First-principles data

Compound & Symmetry & System & Functional & Remark & Calculated E_g [eV] & experiment \\
\hline
ZrMoWO8 & Cm & - & OFR2 & doubtful: it relaxed to a cell whose proportions differ from the given one's by over 8% & 3.03 & - \\
rhombohedral C6FeMnN6Rb2 & No. 166 & - & HSE06 & - & 4.91 & - \\
GeTe0.933Se0.067 & R3m & random alloy & HSE06 & - & 0.74 & - \\
tetragonal zinc tin phosphide (ZnSnP2) & No. 115 & biaxially strained by -1% in the (001) plane & HSEsol & - & 1.26 & unstrained ZnSnP2 (chalcopyrite, I-42d): band gap 1.66 eV (at Γ) \\
orthorhombic HfN6Zr4 & No. 63 & - & PBEsol & - & 0.00 & - \\
tetragonal europium dicarbide (EuC2) & No. 139 & (100) surface plane, 9.5 Å thick film & PBEsol & - & 0.00 & - \\
monoclinic As5Ga & No. 9 & 6 GPa & PBEsol+D3(BJ) & - & 0.00 & - \\
tetragonal AuClCs2Hg & No. 129 & - & HSE06 & - & 0.33 & - \\
rhombohedral SSe3Sn4 & No. 166 & - & HSE06 & - & 0.41 & SSe3Sn4 (alloy, Pnma): band gap 0.94 eV (300 K) \\
monoclinic Br6LiPa & No. 12 & - & HSE06 & - & 3.32 & - \\
In2Si2O7 & P21/c & - & DD-r2SCANH with spin-orbit coupling & - & 6.32 & - \\
orthorhombic As2Ca2Hg & No. 36 & - & HSE06 & - & 0.93 & - \\
rhombohedral In6O12W & No. 148 & [0001] axis strained uniaxially by +3.6% & HSE06@PBE & - & 3.39 & - \\
tetragonal Mg3Se4Sn & No. 121 & - & HISS & - & 1.72 & - \\
MnCo & Pmma & at 8 GPa & r2SCAN & - & 0.00 & - \\
HfTiN & P3m1 & (11-20) surface, 15.5 Å film & HSE06 & - & 0.00 & - \\